| formula | symmetry | system | functional | remark | result | experiment |
|---|---|---|---|---|---|---|
| BaMg2V2O8 | I41/acd | at 300 K | r2SCAN meta-GGA | - | lattice component of thermal conductivity (κ_l) 3.0 W/m·K; monoisotopic lattice thermal conductivity 3.1 W/m·K; lattice thermal conductivity at a grain size of 100 nm 2.4 W/m·K; phononic thermal diffusivity 1.2 mm²/s; volumetric heat capacity at constant volume 2.44 MJ/(m³ K); C_v-weighted anharmonic phonon linewidth as % of frequency 1.8 | - |
| CaIrVO6 | C2/c | - | HSE06 hybrid DFT | - | theoretical E_g 1.9 eV | - |
| TaAl4 | I4/m | - | r2SCAN meta-GGA | - | DOS at the Fermi level 0.54 per eV per atom | - |
| Sr2AgZn7 | P-4m2 | - | r2SCAN meta-GGA | - | free-carrier plasma frequency 5.31 eV; Fermi velocity v_F (rms) 6.62 ×10⁵ m/s; product of electrical resistivity ρ and carrier mean free path λ 12.5 ×10⁻¹⁶ Ω m²; minimum plasma frequency 4.41 eV; maximum plasma frequency 5.71 eV; ρλ product along the best axis 10.4 ×10⁻¹⁶ Ω m² | - |
| Fr2MoO2S2 | C2/c | - | r2SCAN+rVV10 | - | number of electrons in occupied 4d states per Mo atom 4.1; centroid of the occupied Mo 4d PDOS (E_VBM = 0) -3.75 eV; number of electrons in occupied 2p states per O atom 4.8; centroid of the occupied O 2p PDOS (E_VBM = 0) -3.04 eV; number of electrons in occupied 3p states per S atom 4.8; centroid of the occupied S 3p PDOS (E_VBM = 0) -1.23 eV | - |
| InP | - | point defect O_P | DD-RSH-CAM | - | zero-phonon line for hole capture in charge state 0 1.12 eV; reorganization energy for hole capture by the q = 0 defect 0.15 eV; average phonon energy ⟨ħω⟩ for hole trapping at a defect of charge 0 28 meV; lower bound on the HR factor for hole capture at charge 0 5.5; classical barrier for nonradiative hole capture in charge state 0 1.54 eV; peak photon energy emitted if hole capture by the 0 charge state is radiative 0.97 eV | - |
| CaMo2O(PO4)2 | Pnma | - | r2SCAN+U | - | b-axis electron effective mass 0.80 m_e; conduction-band effective mass along c 13 m_e | - |
| Pb2PaCl8 | C2/m | - | r2SCAN+rVV10 | - | spontaneous magnetization 0.034 T | - |
| Cu2Al2Te3Se | C2 | - | derived from AMSET without the carriers' screening of phonons (r2SCAN's bands fitted to HSE06's, with spin-orbit coupling), and from the phonons' Boltzmann equation (r2SCAN+rVV10) | - | peak p-type ZT at 600 K with the lattice thermal conductivity scaled from 300 K 0.263 | - |
| a-Hf0.73Al0.27O0.932N0.622 | - | - | r2SCAN+rVV10 | a learned potential made the glass | mean Born effective charge of aluminum 2.95 e; mean Born effective charge of hafnium 4.77 e; mean Born effective charge of nitrogen -3.06 e; mean Born effective charge of oxygen -2.55 e | - |
| RbLaVS4 | P-1 | - | r2SCAN+rVV10 shifted to the HSE06 gap | - | theoretical E_onset − E_g 0.09 eV; optical absorption edge at 10 μm⁻¹ (direct transitions only) 1.97 eV; direct optical absorption coefficient α at λ = 589 nm 21 per μm; ideal PCE at 0.5 μm absorber thickness (direct transitions only) 23.4 % | - |
| BaCu2O2 | I4_1/amd | - | r2SCAN+SOC | - | σ_a/τ (undoped, 900 K) 0.00072 ×10¹⁸ per Ω m s; undoped electrical conductivity over relaxation time along the c axis at 900 K 0.00034 ×10¹⁸ per Ω m s | - |
| double perovskite Sr2CaWO6 | P2_1/c | free holes | r2SCAN+SOC | The holes are so heavy that they may hop rather than move in bands, which the calculation assumes | thermoelectric power (TEP) at 900 K with doping of 1e+18 per cubic centimetre 907 μV/K; thermoelectric power (TEP) at 900 K with doping of 1e+19 per cubic centimetre 709 μV/K; thermoelectric power (TEP) at 900 K with doping of 1e+20 per cubic centimetre 511 μV/K; thermoelectric power (TEP) at 900 K with doping of 1e+21 per cubic centimetre 313 μV/K | - |
| orthorhombic Sb2Se3 | - | temperature: 600, bands: hse06, carriers: electrons, doping: 19 | r2SCAN's bands fitted to HSE06's (with spin-orbit coupling) | - | input bandgap (HSE06+SOC) 1.31 eV | - |
| Sr3Sb2 | P-3m1 | - | r2SCAN+rVV10 | - | linear pressure coefficient of E_g -113 meV/GPa; theoretical derivative of the band gap with respect to ln V 3.46 eV; theoretical dE_g^dir/d ln V -0.40 eV; modulus of hydrostatic compression 30.6 GPa | - |
| α-B | - | at 5 gigapascals | GGA-PBEsol | - | volume per atom 7 Å3/atom | B (R-3m) at ambient pressure: volume 7.32 Å³/atom (diffraction) |
| Sr2LuWO6 | C2/m | - | r2SCAN+U | - | K/μ 2.41; longitudinal wave speed c_L 5.62 km s⁻¹; shear sound velocity 2.90 km s⁻¹; average elastic wave velocity v_m 3.25 km s⁻¹; Debye characteristic temperature 405 K; minimum lattice thermal conductivity 1.1 W/m·K | - |
| LiTl2YbCl6 | P2_1/c | - | r2SCAN+rVV10 | - | absolute value of the spin moment μ_S at the Yb site (SOC included) 0.80 μB; total spin mag. moment incl. SO coupling 0.91 μB per formula unit | - |
| Fr2LiAl3F12 | R-3m | - | r2SCAN meta-GGA | - | zz component of the Al electric-field-gradient tensor in its principal axis system -2.97 ×10²¹ V/m²; η of the EFG at Al 0.08; size of the Al NMR quadrupolar coupling C_Q 10.5 MHz; max. NQR freq. (Al) 3.15 MHz | - |
| BeCdSn2As4 | I-42m | - | r2SCAN+rVV10 | - | density ρ 5.53 g/cc; energy above the lowest-energy combination of other phases 10 meV/atom; cohesive energy (E_coh) 3.26 eV atom⁻¹ | - |
| Sr4HfO6 | R-3c | - | HSE06 hybrid DFT | - | theoretical E_g 5.4 eV | - |
| NbWB2 | Pmc2_1 | - | r2SCAN meta-GGA | metallic, and in good metals electrons carry most of the heat | electronic thermal conductivity from the Wiedemann–Franz law at 300 K 36 W/m·K; K/μ 1.60; longitudinal wave speed c_L 7.10 km s⁻¹; shear sound velocity 4.15 km s⁻¹; average elastic wave velocity v_m 4.60 km s⁻¹; Debye characteristic temperature 619 K; minimum lattice thermal conductivity 1.7 W/m·K | - |
| Sb2O(SO4)2 | P41212 | - | r2SCAN meta-GGA | - | electronic part of the relative permittivity (ε_el) 3.19; ionic dielectric constant ε_ion 18.3; n 1.79; birefringence Δn 0.103; normal-incidence reflectance below the band gap 0.080; clamped-ion polarisability 19.4 Å³ per formula unit | - |
| TmNiSb(110) deposited on La2Hf2O7(110) | - | - | r2SCAN+rVV10 | - | W_sep 0.95 J/m^2; shortest nearest-neighbour distance across the interface 1.98 Å; interface dipole barrier 1.59 eV | - |